DFT results

Q: What does HISS give for PdMoNb<sub>2</sub> in No. 123?
A: The lowest optical phonon frequency at Γ (imaginary shown as negative) is 133.9 1/cm.

Task: estimate the r2SCAN meta-GGA result for V<sub>2</sub>Nb<sub>3</sub>Ge<sub>3</sub> in No. 193.
Answer: density of electronic states at ε<sub>F</sub> 0.59 per eV per atom

Q: What does r2SCAN+U+rVV10 give for C<sub>2</sub>H<sub>7</sub>CoO<sub>8</sub>P in No. 14?
A: The phosphorus 3p occupation number per atom is 1.3, the VBM-referenced center of mass of the occupied P 3p partial DOS is -5.93 eV, the oxygen 2p occupation number per atom is 4.9 and the VBM-referenced center of mass of the occupied O 2p partial DOS is -4.07 eV.

Task: estimate the r2SCAN meta-GGA result for CoTi<sub>6</sub>Ge<sub>2</sub> in No. 189.
Answer: slope of ln(magnetic moment) vs. ln(volume) 6.19 and K 138 GPa

Task: estimate the a hybrid's calculation of manganese's light (HSE06 ΔSCF on r2SCAN+U's structure, scaled to measurement) result for LiMg<sub>3</sub>P<sub>3</sub>O<sub>11</sub> in No. 62.
Answer: Mn²⁺ emission energy 1.97 eV

Task: estimate the r2SCAN meta-GGA result for ScZn5 in C2/m.
Answer: unscreened intraband plasma energy 5.95 eV, minimum unscreened ħω_p over polarizations 5.38 eV, lowest plasmon excitation energy 13.23 eV, quasi-static Q<sub>LSPR</sub> (−ε<sub>1</sub>/ε<sub>2</sub>) at 633 nm 0.20, solar-weighted absorptance of an optically thick sample 36 % and visible light transmittance of a 10 nm film 25 %

Task: estimate the r2SCAN+U shifted to the HSE06 gap result for garnet-type Cr<sub>2</sub>Mn<sub>3</sub>Ge<sub>3</sub>O<sub>12</sub>.
Answer: long-wavelength refractive index 1.94, optical permittivity ε<sub>opt</sub> 3.77, refractive index at 589 nm 1.98, Abbe's number 36, absorption threshold for vertical transitions at α = 1 μm⁻¹ 4.55 eV and calculated offset of the absorption onset above the band gap 0.90 eV

Task: estimate the r2SCAN+rVV10 result for C<sub>9</sub>H<sub>18</sub>F<sub>3</sub>O<sub>3</sub>STe<sub>2</sub> in No. 2.
Answer: atomic volume 10.3 Å^3/atom